Simulation summary

chalcopyrite MgSnSb2; r2SCAN+rVV10 shifted to the HSE06 gap; calculated absorption threshold measured from the band-gap energy: 0.11 eV; absorption threshold for vertical transitions at α = 10 μm⁻¹: 1.75 eV; 589 nm absorption coefficient due to k-conserving transitions: 41 per μm; ideal solar cell efficiency for a 0.5 μm thick absorber with direct absorption only: 28.5 %
half-Heusler ZrCoBi; hybrid DFT (HSE06); calculated minimum direct energy gap: 2.27 eV; calculated band gap in the presence of spin-orbit coupling: 1.25 eV; calculated min. direct gap (incl. SOC): 2.13 eV
CsSb4F13 in I-4; DFT (r2SCAN); calculated VBM–CBM gap: 5.22 eV
MgHgTe2 in P-4m2; DFT (r2SCAN) (remark: signs depend on the cell's orientation); second harmonic generation (SHG) coefficient d31: -86.9 pm/V
MgCu2-type CaAl2; DFT (r2SCAN); mean atomic volume: 21.2 Å3/atom; vs measured: volume 21.49 Å³/atom (diffraction)
Pd3Cu7 in C2/m; hybrid DFT (HSE06); electronic density of states near the Fermi level (within about 0.2 eV): 0.204 states/eV per atom
Ca2AuGa in Amm2; DFT (r2SCAN); mean atomic volume: 25.8 Å3/atom
Rb3AcPu2O9 in P-3m1; hybrid DFT (HSE06); calculated minimum direct energy gap: 2.55 eV
NaLiSO4 in I-4; DFT (PBEsol); B0: 37 GPa
KCN in Cc, pressurized to 1.5 GPa; DFT (r2SCAN); threshold energy for strong absorption (10 per micrometer): 6.580 eV; optical reflectance for 589 nm light: 4.692 %; refractive index n (λ = 589 nm): 1.553; extinction coefficient k at 589 nm: 0.000; refractive index n (λ = 193 nm): 1.902; extinction coefficient k at 193 nm: 0.122; vs measured: KCN (cubic, Fm-3m) at ambient pressure: refractive index 1.41 (at 589 nm)
CuAl2(101) (I4/mcm)/V8N(210) (P4_2/mnm) junction; r2SCAN+rVV10; work of separation per unit area: 3.99 J/m²; minimum interfacial distance: 2.45 Å; contact potential difference Φ(CuAl2) − Φ(V8N): 0.496 eV
RbInAs2O7 in P-1; DFT (r2SCAN); E_f: -1.67 eV/atom
Ag2BeGeS4 in I-4, valence-band holes; r2SCAN+SOC; Seebeck coefficient (1e+18 cm⁻³ doping, 900 K): 819 μV/K; Seebeck coefficient (1e+19 cm⁻³ doping, 900 K): 620 μV/K; Seebeck coefficient (1e+20 cm⁻³ doping, 900 K): 422 μV/K; Seebeck coefficient (1e+21 cm⁻³ doping, 900 K): 222 μV/K
BaCaAl4O8 in Imm2, electrons; r2SCAN+SOC; Seebeck coefficient (1e+18 cm⁻³ doping, 900 K): -526 μV/K; Seebeck coefficient (1e+19 cm⁻³ doping, 900 K): -329 μV/K; Seebeck coefficient (1e+20 cm⁻³ doping, 900 K): -149 μV/K
ZrTi5Fe6 in Cmmm; DFT (r2SCAN); interband ε2 averaged over 800–2500 nm: 21
FrBi2Cl7 in Cmmm; r2SCAN+rVV10; mean atomic volume: 32.4 Å3/atom